First-principles data

r2SCAN meta-GGA gives La₆CoNi₂ in P2₁/c an energy above the convex hull of 57 meV/atom, a cohesive energy per atom of 4.29 eV per atom, a DOS at E_F of 0.98 per eV per atom, a Sommerfeld parameter γ from the bare DOS at E_F of 20.88 mJ/(mol K²) and a ρ of 6.45 g/cc.
r2SCAN meta-GGA predicts that Mn₂ZnN in C2/m has an energy above the convex hull of 24 meV/atom, a cohesive energy per atom of 3.56 eV per atom, a DOS at E_F of 0.20 per eV per atom, a Sommerfeld parameter γ from the bare DOS at E_F of 1.88 mJ/(mol K²) and a ρ of 6.61 g/cc.
r2SCAN meta-GGA predicts that Mg3TiNi4 in P4/mmm has an energy above the convex hull of 86 meV/atom, a cohesive energy per atom of 3.75 eV per atom, a DOS at E_F of 0.62 per eV per atom, a Sommerfeld parameter γ from the bare DOS at E_F of 11.68 mJ/(mol K²) and a ρ of 5.36 g/cc.
r2SCAN meta-GGA predicts that Ce₂TiTaN₅ in Cmc2₁ has an energy above the convex hull of 47 meV/atom, a cohesive energy per atom of 6.58 eV per atom, a DOS at E_F of 0.50 per eV per atom, a Sommerfeld parameter γ from the bare DOS at E_F of 10.53 mJ/(mol K²), a ρ of 8.29 g/cc and a formation energy with SOC of -1.635 eV per atom.
r2SCAN meta-GGA gives Ba2Ni3CuSi2 in P3m1 an energy above the convex hull of 34 meV/atom, a cohesive energy per atom of 4.31 eV per atom, a DOS at E_F of 0.61 per eV per atom, a Sommerfeld parameter γ from the bare DOS at E_F of 11.44 mJ/(mol K²) and a ρ of 5.90 g/cc.
r2SCAN meta-GGA predicts that Ti₂VIn in P4/mmm has an energy above the convex hull of 0.0 meV/atom, a cohesive energy per atom of 4.30 eV per atom, a DOS at E_F of 0.67 per eV per atom, a Sommerfeld parameter γ from the bare DOS at E_F of 6.36 mJ/(mol K²) and a ρ of 6.24 g/cc.
r2SCAN meta-GGA gives LaPbH in Cmcm an energy above the convex hull of 0.0 meV/atom, a cohesive energy per atom of 3.76 eV per atom, a DOS at E_F of 0.26 per eV per atom, a Sommerfeld parameter γ from the bare DOS at E_F of 1.80 mJ/(mol K²), a ρ of 8.67 g/cc and a formation energy with SOC of -0.758 eV per atom.
r2SCAN meta-GGA gives AgGa₃Sn in P2₁/m an energy above the convex hull of 96 meV/atom, a cohesive energy per atom of 2.84 eV per atom, a DOS at E_F of 0.40 per eV per atom, a Sommerfeld parameter γ from the bare DOS at E_F of 4.65 mJ/(mol K²), a ρ of 7.04 g/cc and a formation energy with SOC of 0.092 eV per atom.
r2SCAN meta-GGA gives KNa₄Cu₃F₁₂ in Im3̄ an energy above the convex hull of 52 meV/atom, a cohesive energy per atom of 3.76 eV per atom, a DOS at E_F of 0.76 per eV per atom, a Sommerfeld parameter γ from the bare DOS at E_F of 36.0 mJ/(mol K²) and a ρ of 3.53 g/cc.
r2SCAN meta-GGA gives Hf₃Sn in I4/mmm an energy above the convex hull of 14 meV/atom, a cohesive energy per atom of 5.86 eV per atom, a DOS at E_F of 0.56 per eV per atom, a Sommerfeld parameter γ from the bare DOS at E_F of 5.24 mJ/(mol K²), a ρ of 12.48 g/cc and a formation energy with SOC of -0.275 eV per atom.
r2SCAN meta-GGA gives MgCu2-type SrAl₂ an energy above the convex hull of 16 meV/atom, a cohesive energy per atom of 3.28 eV per atom, a DOS at E_F of 0.44 per eV per atom, a Sommerfeld parameter γ from the bare DOS at E_F of 3.15 mJ/(mol K²) and a ρ of 3.33 g/cc. Experimentally, SrAl2 (orthorhombic, Imma) has a density of 3.12 g/cm³.
r2SCAN meta-GGA gives Hf₂AsP in P6₃/mmc an energy above the convex hull of 0.0 meV/atom, a cohesive energy per atom of 6.10 eV per atom, a DOS at E_F of 0.23 per eV per atom, a Sommerfeld parameter γ from the bare DOS at E_F of 2.20 mJ/(mol K²), a ρ of 10.27 g/cc and a formation energy with SOC of -1.352 eV per atom.
r2SCAN meta-GGA gives Ta6MnGa in Pm-3 an energy above the convex hull of 56 meV/atom, a cohesive energy per atom of 6.82 eV per atom, a DOS at E_F of 0.64 per eV per atom, a Sommerfeld parameter γ from the bare DOS at E_F of 12.16 mJ/(mol K²), a ρ of 14.74 g/cc and a formation energy with SOC of -0.096 eV per atom.
r2SCAN+rVV10 predicts that C₁₆H₈Br₄I₃S₁₂ in P1̄ has an energy above the convex hull of 249 meV/atom, a cohesive energy per atom of 4.24 eV per atom, a DOS at E_F of 0.12 per eV per atom, a Sommerfeld parameter γ from the bare DOS at E_F of 12.5 mJ/(mol K²), a ρ of 2.82 g/cc and a formation energy with SOC of 0.166 eV per atom.
r2SCAN meta-GGA gives Nb₃PdAu in I4mm an energy above the convex hull of 0.0 meV/atom, a cohesive energy per atom of 5.61 eV per atom, a DOS at E_F of 0.52 per eV per atom, a Sommerfeld parameter γ from the bare DOS at E_F of 6.10 mJ/(mol K²), a ρ of 11.22 g/cc and a formation energy with SOC of -0.254 eV per atom.
r2SCAN meta-GGA predicts that Y₃MgC in Pm3̄m has an energy above the convex hull of 0.0 meV/atom, a cohesive energy per atom of 4.64 eV per atom, a DOS at E_F of 0.41 per eV per atom, a Sommerfeld parameter γ from the bare DOS at E_F of 4.80 mJ/(mol K²) and a ρ of 4.05 g/cc.
r2SCAN meta-GGA predicts that Ca₂Au₃Ga₅ in Ibam has an energy above the convex hull of 0.0 meV/atom, a cohesive energy per atom of 3.45 eV per atom, a DOS at E_F of 0.38 per eV per atom, a Sommerfeld parameter γ from the bare DOS at E_F of 8.9 mJ/(mol K²), a ρ of 8.47 g/cc and a formation energy with SOC of -0.604 eV per atom.
r2SCAN+rVV10 predicts that BaAu2Bi4 in Cmmm has an energy above the convex hull of 81 meV/atom, a cohesive energy per atom of 3.19 eV per atom, a DOS at E_F of 0.38 per eV per atom, a Sommerfeld parameter γ from the bare DOS at E_F of 6.30 mJ/(mol K²), a ρ of 10.96 g/cc and a formation energy with SOC of -0.331 eV per atom.
r2SCAN meta-GGA predicts that Y₂PdGeSi in C2/m has an energy above the convex hull of 0.0 meV/atom, a cohesive energy per atom of 5.20 eV per atom, a DOS at E_F of 0.37 per eV per atom, a Sommerfeld parameter γ from the bare DOS at E_F of 4.35 mJ/(mol K²) and a ρ of 6.29 g/cc.
r2SCAN meta-GGA predicts that YbAl₃AmO₇ in Cmm2 has an energy above the convex hull of 0.0 meV/atom, a cohesive energy per atom of 6.24 eV per atom, a DOS at E_F of 0.87 per eV per atom, a Sommerfeld parameter γ from the bare DOS at E_F of 24.6 mJ/(mol K²), a ρ of 6.56 g/cc and a formation energy with SOC of -3.328 eV per atom.
r2SCAN meta-GGA predicts that NiPt in Pmma has an energy above the convex hull of 38 meV/atom, a cohesive energy per atom of 5.26 eV per atom, a DOS at E_F of 0.86 per eV per atom, a Sommerfeld parameter γ from the bare DOS at E_F of 4.08 mJ/(mol K²), a ρ of 16.01 g/cc and a formation energy with SOC of -0.085 eV per atom. As measured, NiPt (P4/mmm) has a formation enthalpy of -19 kJ/mol (298 K, calorimetry). As measured, Pt0.5Ni0.5 (alloy, disordered fcc, Fm-3m) has a Sommerfeld coefficient of 12.81 mJ/(mol K²) (polycrystal, disordered, low-temperature specific heat).
r2SCAN meta-GGA predicts that PbCr5S8 in C2/m has an energy above the convex hull of 0.0 meV/atom, a cohesive energy per atom of 4.13 eV per atom, a DOS at E_F of 0.22 per eV per atom, a Sommerfeld parameter γ from the bare DOS at E_F of 7.1 mJ/(mol K²), a ρ of 4.56 g/cc and a formation energy with SOC of -0.982 eV per atom.
r2SCAN meta-GGA predicts that HfZrCo4B4 in P4/mmm has an energy above the convex hull of 19 meV/atom, a cohesive energy per atom of 6.19 eV per atom, a DOS at E_F of 0.32 per eV per atom, a Sommerfeld parameter γ from the bare DOS at E_F of 7.4 mJ/(mol K²), a ρ of 9.01 g/cc and a formation energy with SOC of -0.622 eV per atom.
r2SCAN meta-GGA predicts that Hf₅Ru₆Sn in Immm has an energy above the convex hull of 4 meV/atom, a cohesive energy per atom of 6.87 eV per atom, a DOS at E_F of 0.08 per eV per atom, a Sommerfeld parameter γ from the bare DOS at E_F of 2.2 mJ/(mol K²), a ρ of 13.35 g/cc and a formation energy with SOC of -0.808 eV per atom.
r2SCAN meta-GGA gives Pt₂TiGa in P6₃/mmc an energy above the convex hull of 0.0 meV/atom, a cohesive energy per atom of 5.62 eV per atom, a DOS at E_F of 0.48 per eV per atom, a Sommerfeld parameter γ from the bare DOS at E_F of 4.48 mJ/(mol K²), a ρ of 13.18 g/cc and a formation energy with SOC of -0.884 eV per atom.
r2SCAN meta-GGA gives Cu7Al3 in C2/m an energy above the convex hull of 25 meV/atom, a cohesive energy per atom of 4.00 eV per atom, a DOS at E_F of 0.25 per eV per atom, a Sommerfeld parameter γ from the bare DOS at E_F of 5.9 mJ/(mol K²) and a ρ of 7.13 g/cc.
r2SCAN meta-GGA gives Y₃Ir₇B₂ in R3̄m an energy above the convex hull of 32 meV/atom, a cohesive energy per atom of 7.02 eV per atom, a DOS at E_F of 0.85 per eV per atom, a Sommerfeld parameter γ from the bare DOS at E_F of 23.9 mJ/(mol K²), a ρ of 14.41 g/cc and a formation energy with SOC of -0.800 eV per atom.
r2SCAN meta-GGA predicts that ZrRhIn₂ in I4/mmm has an energy above the convex hull of 52 meV/atom, a cohesive energy per atom of 4.53 eV per atom, a DOS at E_F of 0.65 per eV per atom, a Sommerfeld parameter γ from the bare DOS at E_F of 6.12 mJ/(mol K²) and a ρ of 8.96 g/cc.
r2SCAN meta-GGA predicts that La₂Cu₃Zn in Fmmm has an energy above the convex hull of 14 meV/atom, a cohesive energy per atom of 3.73 eV per atom, a DOS at E_F of 0.60 per eV per atom, a Sommerfeld parameter γ from the bare DOS at E_F of 8.52 mJ/(mol K²) and a ρ of 6.97 g/cc.
r2SCAN meta-GGA predicts that Mg2Pd5ZnSi2 in P4/mbm has an energy above the convex hull of 70 meV/atom, a cohesive energy per atom of 4.07 eV per atom, a DOS at E_F of 0.40 per eV per atom, a Sommerfeld parameter γ from the bare DOS at E_F of 9.5 mJ/(mol K²) and a ρ of 7.55 g/cc.
r2SCAN meta-GGA predicts that ScHf₅Fe₄ in P4/mmm has an energy above the convex hull of 90 meV/atom, a cohesive energy per atom of 5.52 eV per atom, a DOS at E_F of 0.36 per eV per atom, a Sommerfeld parameter γ from the bare DOS at E_F of 8.6 mJ/(mol K²), a ρ of 11.27 g/cc and a formation energy with SOC of -0.077 eV per atom.
r2SCAN meta-GGA gives Zr₅NiSb₃ in P6₃/mcm an energy above the convex hull of 0.0 meV/atom, a cohesive energy per atom of 5.32 eV per atom, a DOS at E_F of 0.68 per eV per atom, a Sommerfeld parameter γ from the bare DOS at E_F of 14.49 mJ/(mol K²), a ρ of 7.86 g/cc and a formation energy with SOC of -0.796 eV per atom.